According to PBE+D3(BJ), the (101) surface plane of copper oxide (CuO) (P4_2/mmc, no. 131) (10.1 Å thick layer) has a density of states within about 0.2 eV of the Fermi level of 0.566 states/eV per atom.
According to PBE+D3(BJ), beta-ZrNCl (at 6 gigapascals) has a lowest optical phonon at the zone centre (negative if imaginary) of 136.5 cm⁻¹, a mean lattice thermal conductivity at 300 K of 15.44 W/(m K), a lattice thermal conductivity across the c axis at 300 K of 20.62 W/(m K), a lattice thermal conductivity along the c axis at 300 K of 5.074 W/(m K) and a mean lattice thermal conductivity at 300 K with a single isotope of each element of 16.57 W/(m K).
At the r²SCAN level, Sr3MnN3H (P2_1/m, no. 11) shows a net magnetic moment of 0.00 μB per atom.
According to GGA-PBEsol, 2H-ZnS (biaxial ε∥ = +3%, (0001) plane) has a transverse speed of sound in a polycrystal of 2.858 km/s and an elastic Debye temperature of 349.7 K. Experiment gives unstrained ZnS (F-43m) a transverse speed of sound of 2.78 km/s (from the shear modulus and density). Experiment gives unstrained ZnS (zincblende, F-43m) a Debye temperature of 339 K (calorimetric, low-temperature limit).
At the PET-MAD (on structures that it relaxed, not DFT) level, the (001) surface plane of ruthenium rhodium phosphide (RuRhP) (Pnma, no. 62) shows a barrier to splitting gaseous H2O by a learned potential, which relaxed the structures of 0.00 eV and a barrier to splitting adsorbed H2O by a learned potential, which relaxed the structures of 0.53 eV.
According to r²SCAN, LiPt3BeZn intermetallic (P4mm, no. 99) has a net magnetic moment of 0.00 μB per atom.
At the r²SCAN level, calcium molybdenum oxide (Ca2Mo3O8) (R3m, no. 160) shows a net magnetic moment of 0.00 μB per atom.
At the r²SCAN level, BaTiO3 (Amm2) shows a density of 5.95 g/cm³ and a cohesive energy of 6.46 eV/atom. When BaTiO3 (phase not stated) is measured, the density is 6.02 g/cm³ (with 0.45 wt% Fe2O3).
According to GFN1-xTB (tight binding), aluminum arsenide (AlAs) (+1.5% uniaxial deformation along [001]) has an energy relative to the unstrained cell of 0.730 meV/atom and a uniaxial stress, positive in tension of 0.749 GPa.
According to r2SCAN+rVV10, lithium tantalum nitride (LiTaN2) (R-3m, no. 166) has a net magnetic moment of 0.00 μB per atom.
At the r2SCAN+rVV10 level, lithium calcium phosphide (LiCaP) (Pnma, no. 62) shows a volume of 18.8 Å³ per atom.
According to GGA-PBEsol, AlB2-type MgB2 (P6/mmm, no. 191) (-0.5% uniaxial deformation along [11-20]) has a resistivity at 300 K of 5.8 μΩ cm. In the lab, unstrained MgB2 (P6/mmm) shows a resistivity of 16 μΩ cm (single crystal, 270 K, approximate).
At the GGA-PBEsol level, AuGaO2 (R-3m) shows a formation energy of -1.25 eV per atom.
According to GGA-PBE, the (11-20) surface plane of TlBi2 intermetallic (P6/mmm, no. 191) (8.6 Å thick layer) has a work function of 3.92 eV.
According to r²SCAN, barium lanthanum oxide (BaLa2O4) (R-3m, no. 166) has a net magnetic moment of 0.00 μB per atom.
According to GGA-PBEsol, rock-salt PbSe (Fm-3m, no. 225) has a lattice constant a of 6.104 Å, a density of 8.359 g/cm³, a mean distance to the nearest neighbour of 3.052 Å, a shortest distance from Se to its first shell of neighbours of 3.052 Å and a longest distance from Se to its first shell of neighbours of 3.052 Å. In experiments on it, a = 6.14 Å (rock salt, 298 K) and the density is 8.1 g/cm³ (300 K).